DFT-PBEsol gives the (11-20) surface plane of trigonal Cr$_{2}$InCl$_{6}$ (space group P-31m) (film thickness 6.2 Å) a surface electron affinity of 5.09 eV.
DFT-r2SCAN gives tetragonal VPt$_{9}$Zn$_{2}$ (space group P4/mmm) a V$_{zz}$(V) of -0.82 ×10²¹ V/m², an EFG asymmetry parameter η at the V site of 0.00, a magnitude of the V quadrupole coupling constant of 1.03 MHz, a max. NQR freq. (V) of 0.220 MHz, a V$_{zz}$(Zn) of 0.43 ×10²¹ V/m² and an EFG asymmetry parameter η at the Zn site of 0.00.
r2SCAN+rVV10 predicts that Ca12P6N (space group R-3) has a formation energy of -1.15 eV/atom.
DFT-r2SCAN predicts that orthorhombic Sr$_{2}$GdO$_{4}$ (space group Pbam) has a mean vibrational wavenumber of the Sr sublattice of 143 1/cm, a mean vibrational wavenumber of the Gd sublattice of 135 1/cm and a mean vibrational wavenumber of the O sublattice of 320 1/cm.
r2SCAN+rVV10 predicts that tetragonal K$_{2}$BaGeSe$_{4}$ (space group I-42m) has an electron effective mass in the ab plane of 0.60 m_e and an electron effective mass m$_{e}$* along the c direction of 0.41 m_e.
r2SCAN + spin-orbit coupling predicts that monoclinic C$_{4}$H$_{18}$B$_{2}$P$_{2}$ (space group P2$_{1}$/c) has a valence-band spin splitting of 0.00 meV, a valence-band linear Rashba/Dresselhaus spin-splitting coefficient of 0.00 eV Å, a spin splitting of the conduction band of 0.00 meV and a linear spin-splitting coefficient of the conduction band of 0.00 eV Å.
r2SCAN + spin-orbit coupling gives holes in AsTeSe2 (space group P1) (remark: The undoped crystal's own electrons and holes change the coefficient by 10 μV/K or more up to 10¹⁸ per cm³ at 900 K, and the second set's often at heavier doping and lower temperature too. Those values hang on the gap, and on giving electrons and holes the same relaxation time. r2SCAN usually makes a gap too narrow. HSE06 gives these bands a gap of 1.35 eV) a S (300 K, doping 1e+18 cm⁻³) of 521 uV/K, a S (300 K, doping 1e+19 cm⁻³) of 325 uV/K, a S (300 K, doping 1e+20 cm⁻³) of 148 uV/K and a S (300 K, doping 1e+21 cm⁻³) of 40 uV/K.
r2SCAN+rVV10 with HSE06 band edges gives $\mathrm{H_{i}}$ in monoclinic CaLaAgTe$_{3}$ (space group P2$_{1}$/m) (remark: further charges may be stable) a (+/−) defect level above the top of the valence band of 0.79 eV and a (+/−) defect level below the bottom of the conduction band of 0.47 eV.
r2SCAN+U gives orthorhombic MgCrBO$_{4}$ (space group Pnma) (T/K = 600) an a-axis phonon thermal conductivity κ$_{ph}$ of 5.5 W m⁻¹ K⁻¹, a lattice contribution to the b-axis thermal conductivity of 11 W m⁻¹ K⁻¹ and a c-axis phonon thermal conductivity k$_{ph}$ of 12 W m⁻¹ K⁻¹.
DFT-r2SCAN gives hexagonal Ti$_{5}$ZnGa$_{3}$ (space group P6$_{3}$/mcm) a Weiss temperature of 106 K.
CHGNet 0.3.0 (machine-learned potential) gives Ba2MnP2O8 (space group C2/m) an average volume per atom of 17.1 A^3/atom. Experiment gives Ba2MnP2O8 (P21/c) a volume of 14.89 Å³/atom (diffraction).
r2SCAN+U predicts that trigonal CrUMoO$_{6}$ (space group P-31c) has a V$_{zz}$(Cr) of -0.49 ×10²¹ V/m², an EFG asymmetry parameter η at the Cr site of 0.00, a magnitude of the Cr quadrupole coupling constant of 1.79 MHz, a max. NQR freq. (Cr) of 0.893 MHz, a V$_{zz}$(Mo) of 0.66 ×10²¹ V/m² and an EFG asymmetry parameter η at the Mo site of 0.00.
r2SCAN+rVV10 predicts that monoclinic CsI$_{4}$ (space group P2$_{1}$/c) has an elastic stiffness constant C$_{11}$ of 19.3 GPa, an elastic stiffness constant C$_{12}$ of 11.0 GPa, an elastic stiffness constant C$_{13}$ of 6.1 GPa, an elastic stiffness constant C$_{22}$ of 22.2 GPa, an elastic stiffness constant C$_{23}$ of 6.3 GPa and an elastic stiffness constant C$_{33}$ of 17.5 GPa.
DFT-r2SCAN gives tetragonal Ca$_{2}$InSnN (space group P4/mmm) a number of 5p electrons per tin atom in filled states of 3.6, a normalized first moment of the occupied Sn 5p projected density of states about E$_{F}$ of -1.37 eV, a number of 2p electrons per nitrogen atom in filled states of 4.5 and a normalized first moment of the occupied N 2p projected density of states about E$_{F}$ of -2.36 eV.
SevenNet-l3i5 (machine-learned potential) predicts that monoclinic Gd$_{2}$La$_{2}$O$_{3}$N (space group Pm) has a shear modulus (VRH average) of 54.62 GPa, a polycrystalline Young's modulus (Hill) of 145.8 GPa, a maximum zone-centre phonon frequency ω$_{max}$ of the modelled cell of 386.3 1/cm, a Poisson's ratio ν$_{H}$ in the Hill approximation of 0.334, a v$_{L}$ (polycrystal) of 5.107 km s⁻¹ and a transverse sound velocity v$_{t}$ of the polycrystalline aggregate of 2.548 km s⁻¹.
DFT-HSE06 gives $\mathrm{B_{i}}$ in a-O$_{0.6667}$Hf$_{0.3333}$ (site-averaged) (remark: this method failed its lab check; a learned potential made the glass) a (3+/2+) defect level above the top of the valence band of 4.44 eV, a (3+/2+) defect level below the bottom of the conduction band of 1.18 eV, a (2+/+) defect level above the top of the valence band of 3.71 eV, a (2+/+) defect level below the bottom of the conduction band of 1.91 eV, a (3+/+) defect level above the top of the valence band of 4.07 eV and a (3+/+) defect level below the bottom of the conduction band of 1.54 eV.
AM05 predicts that cubic Sc$_{3}$AlO (space group Pm-3m) has a formation energy of -1.49 eV/atom.
DFT-r2SCAN gives V12Sn3Si (space group Pmmm) a density of states at the Fermi level with spin-orbit coupling of 0.87 per eV per atom.
DFT-r2SCAN predicts that orthorhombic CaLaCu$_{10}$ (space group Pmmm) has a V$_{zz}$(Ca) of 2.91 ×10²¹ V/m², an EFG asymmetry parameter η at the Ca site of 0.08, a magnitude of the Ca quadrupole coupling constant of 2.87 MHz, a max. NQR freq. (Ca) of 0.615 MHz, a V$_{zz}$(La) of 10.3 ×10²¹ V/m² and an EFG asymmetry parameter η at the La site of 0.04.
r2SCAN with HSE06 band edges predicts that $\mathrm{Eu_{Li}}$ in orthorhombic Li$_{4}$GeO$_{4}$ (space group Cmcm) (8g site at (0.15, 0.27, 0.25)) has an unpaired-electron count n$_{unp}$ at a net charge of +2 of 6, an unpaired-electron count n$_{unp}$ at a net charge of +1 of 7 and an unpaired-electron count n$_{unp}$ at a net charge of -1 of 7.
GW (G0W0 from PBEsol) predicts that rhombohedral Ca$_{4}$ZnSe$_{5}$ (space group R-3m) has a theoretical bandgap energy of 3.00 eV.
DFT-HSE06 gives monoclinic Li$_{2}$BaSiSTeSe$_{2}$ (space group Cm) (remark: doubtful: it includes the strain energy of another functional's geometry) a formation energy of -1.31 eV/atom.
DFT-r2SCAN gives HfPt8Cu2 (space group C2/m) an imaginary part of the interband dielectric function at 3 eV of 14 and an imaginary part of the interband dielectric function at 5 eV of 7.2.
r2SCAN+rVV10 with HSE06 band edges gives monoclinic AlGa$_{3}$N$_{4}$(010) [wurtzite (11-20)] covered by cubic BaMoO$_{3}$(111) (remark: this method failed a lab check: a barrier's change between two metals on one substrate) a φ$_{Bn}$ of 1.21 eV and a φ$_{Bp}$ of 2.52 eV.